Compound; Symmetry; Case; Functional; Result; experimental value
LiFeO2; Pna21; -; r2SCAN+U; "highest phonon frequency 729 cm-1; highest longitudinal phonon frequency at gamma 728 cm-1; mean phonon frequency 386 cm-1; Debye temperature of the mean phonon frequency 741 K; widest phonon gap 65 cm-1; zero point energy 71.9 meV/atom"; LiFeO2 (alloy, Fm-3m): Debye temperature 592 K (calorimetric, T³ term of low-temperature heat capacity)
HgUO₂(TeO₃)₂; C2/m; -; r2SCAN+rVV10; "nearest neighbours (U–O) 1.80 Å; nearest neighbours (Te–O) 1.88 Å; nearest neighbours (Hg–O) 2.06 Å"; -
rubidium silver zirconium selenide Rb₂Ag₂ZrSe₄; C222; under 2 GPa; HSEsol; "onset of strong absorption (10 per μm) 3.341 eV; reflectance at 589 nm 18.22 %; refractive index at 589 nm 2.489; extinction coefficient at 589 nm 0.000; refractive index at 193 nm 1.968; extinction coefficient at 193 nm 1.138"; -
strontium calcium magnesium fluoride SrCaMgF₆; P3̄1c; -; r2SCAN; highest polar longitudinal frequency 528 cm-1; -